silicon(IV) oxide [Ibam] by r2SCAN (remark: without LO-TO splitting) => maximum zone-center phonon frequency (no LO-TO splitting) 1230 cm-1; vs experiment: SiO2 (rutile (stishovite), P42/mnm): highest zone-centre phonon = 967 cm⁻¹ (Raman scattering)
MnF$_{2}$(100) (P4$_{2}$/mnm) covered by Pt(110) (Fm$\bar{3}$m) by r²SCAN+rVV10 => shortest film–substrate distance 2.22 Å, interfacial dipole energy -0.41 eV
NiO$_{6}$SrTe [P312], neutral Sr interstitial (Sr$_\text{i}$), 27-atom host supercell by PBEsol => total spin magnetic moment of the cell 2 μ_B, largest atomic spin magnetic moment 0.693 μ_B
Ba2Ag5YSe5S [Cm] by SevenNet-0 (machine-learned potential) => modulus of rigidity (Hill average) 15.47 GPa, Young's modulus E in the Hill approximation 41.46 GPa, Poisson's ratio (Hill) 0.340, aggregate compressional wave velocity V$_{P}$ 3.243 km s⁻¹, transverse sound velocity v$_{t}$ of the polycrystalline aggregate 1.598 km s⁻¹, Debye temperature (elastic) 180.2 K
C$_{6}$H$_{20}$CuN$_{10}$ [P$\bar{1}$] by r²SCAN+rVV10 => principal component of the electric field gradient at the copper site -6.55 ×10²¹ V/m², quadrupole asymmetry parameter for copper 0.17, magnitude of C$_{Q}$(Cu) 34.9 MHz, position of the highest-frequency peak in the copper NQR spectrum 17.5 MHz
Ru$_{8}$V [I4/mmm] by r2SCAN => atomic volume 13.5 A^3/atom
AlIrSi [Pmn2$_{1}$] by r2SCAN => real part of the relative permittivity at 633 nm 11, imaginary permittivity ε″ at 633 nm 9.2
double perovskite Ba$_{2}$CaMoO$_{6}$ by AFQMC on cohesion (with the RPA's size correction) => AFQMC cohesive energy 5.79 eV/atom, ratio of the correlation contribution to the total cohesive energy 45 %
O$_{6}$Rh$_{3}$Y [C2/m] by r2SCAN => magnetic moment per atom 0.00 μ_B/atom
Co$_{3}$NiTa$_{2}$ [R$\bar{3}$m] by PBEsol (remark: doubtful: the cell and its end members may not have kept one structure) => energy relative to the composition-weighted average of TaCo$_{2}$ and TaNi$_{2}$ in their Fd$\bar{3}$m forms -1.224 meV per atom
amorphous Al58Si42 oxide by r2SCAN (remark: a learned potential made the glass) => formation energy -3.004 eV/atom
Cl$_{2}$Ge$_{3}$H$_{10}$N$_{2}$O$_{4}$ [P$\bar{1}$] by rVV10 (remark: doubtful) => hole effective mass m$_{h}$* harmonically averaged over directions 5.187 m_0
ZnB2S4O16 [P21/c] by r2SCAN => energy above the ground-state hull 0.0 meV per atom, crystal binding energy relative to isolated atoms 4.70 eV/atom, density 2.89 g cm⁻³
4H-structured SiC(10$\bar{1}$0)/Pb(001) interface by r²SCAN+rVV10 with HSE06 band edges => n-type barrier height 1.67 eV
V3CrAl [C2/m] by r2SCAN => ΔH$_{f}$ -0.09 eV/atom
Ir$_{2}$Se$_{4}$Zn [Fd$\bar{3}$m] by r2SCAN => electronic part of the relative permittivity (ε$_{el}$) 12.5, ionic dielectric constant ε$_{ion}$ 1.11, real part of the refractive index 3.53, double refraction 0.000, normal-incidence reflectance below the band gap 0.312, electronic polarizability volume 27.4 Å³ per formula unit
P63/mmc Mg(0001) on Pnma Sb2Se3(100) by r²SCAN+rVV10 (remark: this method failed a lab check: work of separation) => work of separation 1.80 J/m^2
Li$_{3}$O$_{6}$SbZn$_{2}$ [C2/m] by r2SCAN => shear modulus μ 60.7 GPa, elastic modulus (E) 155 GPa, transverse contraction ratio 0.28, density 5.32 g cm⁻³, bulk modulus of elasticity 112 GPa, A^U 2.0
Cr$_{8}$Mn$_{3}$S$_{16}$Zn [R3m], T = 300 K by r2SCAN => a-axis phonon thermal conductivity κ$_{ph}$ 15 W/(m K), lattice thermal conductivity along the b axis 15 W/(m K), lattice part of the thermal conductivity along c 16 W/(m K)
HfN$_{2}$Ti$_{2}$ [C2/m] by r2SCAN => shear modulus μ 130 GPa, elastic modulus (E) 326 GPa
Ag$_{2}$CdSnTe$_{4}$ [I$\bar{4}$2m], I-on-Te substitution (I$_\text{Te}$), 1 out of 16 by r2SCAN => unit cell dimension a 6.543 Å, unit-cell edge length c 12.90 Å, ⟨d$_{NN}$⟩ (dopant site, 4-fold coordination) 3.066 Å, change in cell volume per atom 1.474 %
BaIn$_{2}$LaMg$_{2}$ [P$\bar{3}$m1] by r2SCAN => reflectance at a wavelength of 450 nm 55 %, reflectance at a wavelength of 550 nm 54 %, reflectance at a wavelength of 633 nm 54 %, reflectance at a wavelength of 650 nm 53 %
non-crystalline As$_{0.49}$Ge$_{0.21}$Te$_{0.2}$S$_{0.1}$ by r²SCAN with HSE06's shift (remark: a learned potential made the glass) => real part of the refractive index at 1550 nm 4.043
Cs2CaZnF6 [P-3m1] by r²SCAN shifted to the HSE06 gap => energy at which direct absorption first reaches 1 per micrometre 8.39 eV, calculated onset energy in excess of the band gap E$_{g}$ 1.01 eV, energy at which direct absorption first reaches 10 per micrometre 9.10 eV, absorption coefficient at 589 nm from direct transitions 0.00 per μm, ideal solar cell efficiency for a 0.5 μm thick absorber with direct absorption only 0.0 %
gallium mononitride by PBE0 (remark: without LO-TO splitting) => maximum zone-center phonon frequency (no LO-TO splitting) 710 cm-1; vs experiment: highest zone-centre phonon = 692 cm⁻¹ (300 K, inelastic x-ray scattering)
Ag$_{3}$BiO$_{3}$ [I4$_{1}$], H in an interstitial position (H$_\text{i}$), chemical potentials set by the host's decomposition products by r²SCAN with HSE06 band edges (remark: further charges may be stable) => E$_{f}$(q = +1, E$_{F}$ = E$_{VBM}$) -0.13 eV, E$_{f}$(q = -1, E$_{F}$ = E$_{VBM}$) 3.93 eV
monolayer ZrS3 on Au(111) by r²SCAN+rVV10 with HSE06 band edges (remark: this method failed a lab check: a barrier's change between two contacts, against spectra) => n-type barrier height 0.172 eV, p-type barrier height 1.85 eV
RuIr6Zn [P4/mmm] by r2SCAN => real part of the relative permittivity at 633 nm -27, imaginary permittivity ε″ at 633 nm 47
amorphous ZrO$_{2}$/crystalline Ni interface by r2SCAN (remark: a learned potential made the glass) => vacuum work function of the separated metal slab 4.804 eV, unrelaxed work of separation 1.400 J/m^2
OTi$_{2}$Zr [Cmmm] by r2SCAN => shear modulus μ 97 GPa, elastic modulus (E) 241 GPa
CaLa$_{2}$Sr$_{3}$Te$_{6}$ [C2/m] by HSE06 => calculated band gap in the presence of spin-orbit coupling 0.00 eV
I$_{2}$PdTe [P$\bar{1}$] by AMSET (on HSE06's bands) => μ$_{n}$ (photodiode) 48.9 cm² V⁻¹ s⁻¹, photodiode hole mobility μ$_{h}$ 19.4 cm² V⁻¹ s⁻¹